Calculated properties

## AlSeCl [P-1]
rVV10 results
cell volume per atom: 26 A^3/atom

## orthorhombic CdIn2Sn2Se2S6 [Imm2]
r2SCAN+rVV10 results
cell volume per atom: 24 A^3/atom

## cubic TaAgCu2 [Fm-3m]
r²SCAN results
cell volume per atom: 14 A^3/atom

## monoclinic Cu2Al2TeS3 [C2]
r²SCAN results
cell volume per atom: 20 A^3/atom

## rhombohedral Ti3FeS6 [R-3]
r²SCAN results
cell volume per atom: 16 A^3/atom

## monoclinic Mn4Co4SiGe3 [Pm]
PET-OMat-S (machine-learned potential) results
cell volume per atom: 13 A^3/atom

## D022 niobium trialuminide
r²SCAN results
cell volume per atom: 16 A^3/atom

## monoclinic NaMnP2O7 [P21]
r2SCAN+U results
cell volume per atom: 12 A^3/atom
expt.: NaMnP2O7 (P-1): volume = 12.18 Å³/atom (diffraction)

## MgAs2 [I4122]
HSEsol results
cell volume per atom: 23 A^3/atom

## orthorhombic CaBi2SiO6 [P212121]
r²SCAN results
cell volume per atom: 15 A^3/atom

## R-manganese dioxide
r2SCAN+U results
cell volume per atom: 10 A^3/atom
expt.: volume = 9.96 Å³/atom (diffraction)

## Co3Pd4Ni [Pmm2], -1% uniaxial strain along [010]
PET-OMat-S (machine-learned potential) results
cell volume per atom: 13 A^3/atom

## hexagonal Y3Sc2Pt3 [P63/mcm]
r²SCAN results
cell volume per atom: 22 A^3/atom

## orthorhombic Cs3InSbAs [Ima2]
r2SCAN+rVV10 results
cell volume per atom: 43 A^3/atom

## tetragonal CdHgS2 [P4/mmm], superlattice with 1/1 periodicity
CHGNet 0.3.0 (machine-learned potential) results
cell volume per atom: 21 A^3/atom

## MoRuAl [P-6m2]
OFR2 results
cell volume per atom: 14 A^3/atom

## hexagonal CuSnBi [P63mc], 4 GPa
PET-MAD-S 1.6 (machine-learned potential) results
cell volume per atom: 23 A^3/atom

## CuGa2 [Fm-3m]
r²SCAN results
cell volume per atom: 16 A^3/atom
expt.: CuGa2 (P4/mmm): volume = 15.59 Å³/atom (diffraction)

## monoclinic LaNbS4 [C2/c]
r2SCAN+rVV10 results
cell volume per atom: 23 A^3/atom

## K2NaSc3Se6 [Cm]
GGA-PBEsol results
cell volume per atom: 25 A^3/atom

## FrLaNb2O7 [P4/mmm]
r²SCAN results
cell volume per atom: 16 A^3/atom

## Zr2AuZn [Amm2]
r²SCAN results
cell volume per atom: 20 A^3/atom

## tetragonal Y6Bi2O6Te [I4/mmm]
r²SCAN results
cell volume per atom: 20 A^3/atom

## tetragonal ZrTe (zirconium monotelluride) [P4/nmm], under biaxial strain of +1.2% in the (001) plane
r2SCAN+D3(BJ) results
cell volume per atom: 25 A^3/atom
expt.: unstrained ZrTe (P-6m2): volume = 23.68 Å³/atom (diffraction)

## orthorhombic Hg9Li [Pmmm]
HISS results
cell volume per atom: 24 A^3/atom

## monoclinic Al6Te7Se [Pm], 0.5 GPa
rev-vdW-DF2 results
cell volume per atom: 26 A^3/atom

## Mg3MoO6 [R3]
r²SCAN results
cell volume per atom: 10 A^3/atom

## TaO2(NO3) [I4/m]
r2SCAN+rVV10 results
cell volume per atom: 15 A^3/atom

## Heusler ZrPd2In
MS2 results
cell volume per atom: 18 A^3/atom

## triclinic Er2MnC4 [P-1]
r²SCAN results
cell volume per atom: 13 A^3/atom

## monoclinic Fe3TaSe5 [Pm]
r2SCAN+rVV10 results
cell volume per atom: 22 A^3/atom

## trigonal ZrPtSe3Te [P3m1]
rVV10 results
cell volume per atom: 26 A^3/atom